formula; space group; theory; result; measured
SrNi3(CO3)4; R32; r²SCAN+U shifted to the HSE06 gap; "n(E ⊥ c) at 589 nm 1.84; real part of the refractive index for E ∥ c at 589 nm 1.64"; -
mercury cadmium selenide HgCdSe2; Pmn2_1; r²SCAN+rVV10 shifted to the HSE06 gap; "refractive index at 589 nm for light polarized along a 2.80; index of refraction along b at a wavelength of 589 nm 2.78; real part of the refractive index for E ∥ c at 589 nm 2.82"; -
Ag3AsSe3; R3c; r²SCAN shifted to the HSE06 gap; "n(E ⊥ c) at 589 nm 3.61; real part of the refractive index for E ∥ c at 589 nm 3.17"; -
cesium potassium uranium sulfide CsKUS3; C2/c; r²SCAN+rVV10 shifted to the HSE06 gap; "refractive index at 589 nm nearly normal to the bc plane 1.93; index of refraction along b at a wavelength of 589 nm 2.06; refractive index (589 nm, 3° from c) 2.15"; -
sodium calcium rhenium oxide Na3Ca2ReO6; C2/m; r²SCAN shifted to the HSE06 gap; "refractive index (589 nm, 9° from c) 1.18; principal refractive index at 589 nm (29° from b) 1.58; refractive index at 589 nm in a direction 32° from the a axis 1.96"; -
FrClF4; Immm; r²SCAN shifted to the HSE06 gap; "refractive index at 589 nm for light polarized along a 1.44; index of refraction along b at a wavelength of 589 nm 1.80; real part of the refractive index for E ∥ c at 589 nm 1.81"; -
lithium silver uranium telluride Li3AgU2Te6; C2/m; r²SCAN+rVV10 shifted to the HSE06 gap; "refractive index at 589 nm in a direction 5° from the a axis 2.49; index of refraction along b at a wavelength of 589 nm 2.93; refractive index at 589 nm nearly normal to the ab plane 3.07"; -
TlPbLaBr6; P-31c; r²SCAN shifted to the HSE06 gap + spin-orbit coupling; "n(E ⊥ c) at 589 nm 2.07; real part of the refractive index for E ∥ c at 589 nm 2.01"; -
LiCeYS4; Imma; r²SCAN+rVV10 shifted to the HSE06 gap; "refractive index at 589 nm for light polarized along a 2.53; index of refraction along b at a wavelength of 589 nm 2.68; real part of the refractive index for E ∥ c at 589 nm 2.68"; -
PdGeS; Pca2_1; r²SCAN shifted to the HSE06 gap; "refractive index at 589 nm for light polarized along a 4.65; index of refraction along b at a wavelength of 589 nm 5.40; real part of the refractive index for E ∥ c at 589 nm 4.63"; -
barium samarium uranium oxide Ba2SmUO6; I4/m; r²SCAN+U shifted to the HSE06 gap; "n(E ⊥ c) at 589 nm 2.01; real part of the refractive index for E ∥ c at 589 nm 2.04"; -
Ag2UO2F4; C2/m; r²SCAN shifted to the HSE06 gap; "refractive index at 589 nm in a direction 36° from the a axis 1.79; index of refraction along b at a wavelength of 589 nm 1.88; refractive index (589 nm, 45° from c) 2.04"; -
YHI2; R3m; r²SCAN+rVV10 shifted to the HSE06 gap; "n(E ⊥ c) at 589 nm 2.44; real part of the refractive index for E ∥ c at 589 nm 2.40"; -
GdInO3; Pnma; r²SCAN shifted to the HSE06 gap; "refractive index at 589 nm for light polarized along a 2.09; index of refraction along b at a wavelength of 589 nm 2.05; real part of the refractive index for E ∥ c at 589 nm 2.09"; -
barium silver gold telluride BaAgAuTe2; Cmme; r²SCAN+rVV10 shifted to the HSE06 gap; "refractive index at 589 nm for light polarized along a 3.26; index of refraction along b at a wavelength of 589 nm 3.84; real part of the refractive index for E ∥ c at 589 nm 3.47"; -
rubidium neptunium sulfide Rb2NpS4; I4/mmm; r²SCAN+rVV10 shifted to the HSE06 gap; "n(E ⊥ c) at 589 nm 1.79; real part of the refractive index for E ∥ c at 589 nm 2.64"; -
rubidium aluminum telluride RbAlTe2; I4/mcm; r²SCAN+rVV10 shifted to the HSE06 gap; "n(E ⊥ c) at 589 nm 2.46; real part of the refractive index for E ∥ c at 589 nm 2.70"; -
CsHg2Br; P21/m; r²SCAN+rVV10 shifted to the HSE06 gap; "index of refraction at 589 nm for light polarized perpendicular to the ab-plane 2.33; index of refraction along b at a wavelength of 589 nm 3.52; refractive index at 589 nm for light polarized along a 4.15"; -
Gd2Cu(SeO3)4; P2_1/c; r²SCAN shifted to the HSE06 gap; "refractive index at 589 nm nearly normal to the bc plane 1.87; index of refraction along b at a wavelength of 589 nm 1.88; refractive index (589 nm, 3° from c) 1.94"; -
Rb3InNp2S6; C2/m; r²SCAN+rVV10 shifted to the HSE06 gap; "index of refraction along b at a wavelength of 589 nm 1.22; refractive index at 589 nm for light polarized along a 1.24; index of refraction at 589 nm for light polarized perpendicular to the ab-plane 2.24"; -
CsGdCdSe3; Cmcm; r²SCAN+rVV10 shifted to the HSE06 gap; "refractive index at 589 nm for light polarized along a 2.49; index of refraction along b at a wavelength of 589 nm 2.35; real part of the refractive index for E ∥ c at 589 nm 2.51"; -
RbAuPo; Pmma; r²SCAN shifted to the HSE06 gap + spin-orbit coupling; "refractive index at 589 nm for light polarized along a 3.59; index of refraction along b at a wavelength of 589 nm 2.26; real part of the refractive index for E ∥ c at 589 nm 5.15"; -
C24H16Br4Cu2FeN8; P-1; r²SCAN+rVV10 shifted to the HSE06 gap; "refractive index at 589 nm in a direction 22° from the a axis 1.79; principal refractive index at 589 nm (20° from b) 2.02; refractive index (589 nm, 27° from c) 2.15"; -
Y6TeO12; R-3; r²SCAN shifted to the HSE06 gap; "n(E ⊥ c) at 589 nm 1.95; real part of the refractive index for E ∥ c at 589 nm 1.92"; -
GaPO4 (gallium phosphate); Cc; r²SCAN shifted to the HSE06 gap; "refractive index at 589 nm nearly normal to the bc plane 1.57; index of refraction along b at a wavelength of 589 nm 1.58; refractive index (589 nm, 8° from c) 1.59"; GaPO4 (P3121): refractive index 1.599 (single crystal, in the basal plane)
gadolinium vanadium oxide Gd2V2O7; C2; r²SCAN+U shifted to the HSE06 gap; "index of refraction along b at a wavelength of 589 nm 2.04; refractive index (589 nm, 26° from c) 2.07; refractive index at 589 nm in a direction 15° from the a axis 3.16"; -
Mn5Ti3O16; Cm; r²SCAN+U shifted to the HSE06 gap; "refractive index (589 nm, 4° from c) 2.50; refractive index at 589 nm nearly normal to the bc plane 2.61; index of refraction along b at a wavelength of 589 nm 2.63"; -
silver neptunium bromide Ag2NpBr5; P1; r²SCAN+rVV10 shifted to the HSE06 gap; "refractive index at 589 nm in a direction 50° from the a axis 2.07; refractive index (589 nm, 18° from c) 2.08; principal refractive index at 589 nm (26° from b) 2.13"; -
calcium nickel neptunium oxide CaNiNpO6; C2/c; r²SCAN+U shifted to the HSE06 gap; "refractive index (589 nm, 12° from c) 2.21; refractive index at 589 nm in a direction 15° from the a axis 2.54; principal refractive index at 589 nm (3° from b) 2.62"; -
Mg4Co5Te3O18; C2/c; r²SCAN+U shifted to the HSE06 gap; "index of refraction for 589 nm light polarized perpendicular to the bc-plane 1.91; real part of the refractive index for E ∥ c at 589 nm 1.94; index of refraction along b at a wavelength of 589 nm 1.95"; -
LaBiGeO5; Pbca; r²SCAN shifted to the HSE06 gap; "refractive index at 589 nm for light polarized along a 2.05; index of refraction along b at a wavelength of 589 nm 2.03; real part of the refractive index for E ∥ c at 589 nm 2.04"; -
Li2RuF6; P42/mnm; r²SCAN shifted to the HSE06 gap; "n(E ⊥ c) at 589 nm 1.63; real part of the refractive index for E ∥ c at 589 nm 1.67"; -